{"compound": "CdGeN2", "space_group": "R-3m", "method": "PBE+D3(BJ)", "volume [Å³/atom]": 11.3}
{"compound": "Ni5In2Si4O16", "space_group": "C2/m", "method": "r2SCAN+U", "volume [Å³/atom]": 10.1}
{"compound": "BaFO3Ta", "space_group": "Cmc21", "method": "r²SCAN", "volume [Å³/atom]": 15.1}
{"compound": "Co4Mg3Si4", "space_group": "I-43m", "method": "PBEsol", "volume [Å³/atom]": 14.5}
{"compound": "NiS8Zr4", "space_group": "P3m1", "method": "r²SCAN", "volume [Å³/atom]": 20.9}
{"compound": "AuNTh", "space_group": "P4/nmm", "method": "r²SCAN", "volume [Å³/atom]": 20.3}
{"compound": "VBr2", "space_group": "Pnn2", "method": "r2SCAN+rVV10", "volume [Å³/atom]": 24.5}
{"compound": "LaB2C2", "space_group": "P4/mbm", "method": "r2SCAN+rVV10", "volume [Å³/atom]": 11.6, "experiment": "volume 11.55 Å³/atom (diffraction)"}